First-principles data

formula, symmetry, system, theory, compression modulus [GPa], experiment
Ca10(AsO4)6S, P-3, -, r2SCAN, 83, -
Ce2IrIn8, P4/mmm, -, r2SCAN, 69, "bulk modulus 69.4 GPa (tetragonal Ho2CoGa8 type, powder, 295 K, high-pressure x-ray diffraction)"
hexagonal BiSc4Te3, P63/mmc, -, r²SCAN+rVV10, 69, -
tetragonal BiCu3S4, I-42m, -, r2SCAN, 75, -
MAX-phase Ti2AlN, -, -, rVV10, 156, "bulk modulus 169 GPa (powder, synchrotron X-ray diffraction in a diamond anvil cell to about 50 GPa)"
monoclinic Sr4MgZn3Ge4, C2/m, -, PET-OMat-S (machine-learned potential), 38, -
CoCN2, P63/mmc, -, PBEsol, 190, -
BaSr3S4, P4/mmm, -, LDA, 56, -
orthorhombic CsGd2Ag3Se5, Cmcm, -, r²SCAN+rVV10, 48, -
tetragonal Cd2HgZn2Te5, I-4m2, lattice parameters set to Mg2HgZn2Te5 values, PET-MAD-S 1.6+D3(BJ) (machine-learned potential), 48, -
monoclinic Mg5Rh, C2/m, -, r2SCAN, 50, -
trigonal Zr4Si2CN, P-3m1, -, PET-MAD-S 1.6 (machine-learned potential), 149, -
K2MnBr4, I4/mmm, on the lattice of Rb2MnBr4, HSE06, 13, -
orthorhombic Co7Ni5, Pmm2, -, r2SCAN, 218, -
orthorhombic Ta3Ru8Sn5, Cmmm, -, r2SCAN, 228, -
tetragonal ZrCu5P, P4/mmm, -, PBEsol, 135, -
tetragonal Mo4VRu, P4/mmm, -, SevenNet-0 (machine-learned potential), 249, -
Li5TaO5, C2/m, -, r2SCAN, 110, -
GaSb-I, -, -, MS2, 51, bulk modulus 56.3 GPa (zincblende)
rhombohedral ScZnAsO, R-3m, -, MACE-MPA-0 (machine-learned potential), 94, -
cubic AgAl7, Fm-3m, -, EAM (force field), 88, -
tetragonal Ca3Ag2Ge, P4/mmm, -, PBEsol, 45, -
rhombohedral RbErS2, R-3m, -, r²SCAN+rVV10, 51, -
triclinic Mg4MnV3(PO4)4(OH)F3, P1, -, r²SCAN+U, 78, -